K2GeF6 (P-3m1)
functional: DFT (r2SCAN)
formation enthalpy: -3.00 eV/atom
experiment: formation enthalpy = -2603 kJ/mol (at 298 K, by solution calorimetry)

monoclinic InIrO4 (P2/c), at 600 K
functional: DFT (r2SCAN)
size of cubic forces relative to harmonic forces in per cent for classical thermal motion: 22
100 × τ_4ph⁻¹/τ_total⁻¹ for heat-carrying modes: 8
coherences' conductivity κC as a percentage of total lattice thermal conductivity: 6

HfSn2 (P6222)
functional: DFT (r2SCAN)
mean on-site interatomic force constant (IFC) for Hf: 127 N/m
mean on-site interatomic force constant (IFC) for Sn: 112 N/m

orthorhombic MnScInS3 (Cmcm)
functional: DFT (r2SCAN)
TCW: -431 K

trigonal ordered Na1.5Li1.5As (P-3m1)
functional: DFT (r2SCAN)
G: 23 GPa
E: 55 GPa

rhombohedral AlSiP (R3m)
functional: DFT (r2SCAN)
remark: signs depend on the cell's orientation
ionic contribution to the Pockels coefficient r33: -0.87 pm/V
ionic contribution to the Pockels coefficient r13: 0.11 pm/V
ionic contribution to the Pockels coefficient r51: 0.12 pm/V
ionic contribution to the Pockels coefficient r22: -0.10 pm/V

KLi6WO6 (R-3m)
functional: r2SCAN+U shifted to the HSE06 gap
index of refraction at 589 nm for light polarized perpendicular to the c-axis: 1.93
refractive index nc at 589 nm: 1.90

tetragonal Y5AgZn4 (P4/mmm)
functional: DFT (r2SCAN)
formation enthalpy: -0.38 eV/atom

tetragonal Cs2PaO4 (I4/mmm)
functional: hybrid DFT (HSE06)
theoretical smallest direct band-gap energy Eg,dir: 0.72 eV

CaIrZnSn (Cmc21)
functional: DFT (r2SCAN)
formation enthalpy: -0.53 eV/atom

HgZn4S2Se3 (R3m)
functional: DFT (PBEsol)
formation enthalpy: -0.60 eV/atom

tetragonal Zn2TiO4 (P4_322), N-on-O substitution (N_{O}), site 8d at 0.02 0.26 0.25
functional: hybrid DFT (HSE06)
ε(+3/+2) − Ev: 0.82 eV
Ec − ε(+3/+2): 3.34 eV
ε(+2/+1) − Ev: 1.15 eV
Ec − ε(+2/+1): 3.01 eV
ε(+1/0) − Ev: 1.24 eV
donor ionization energy (+1/0): 2.92 eV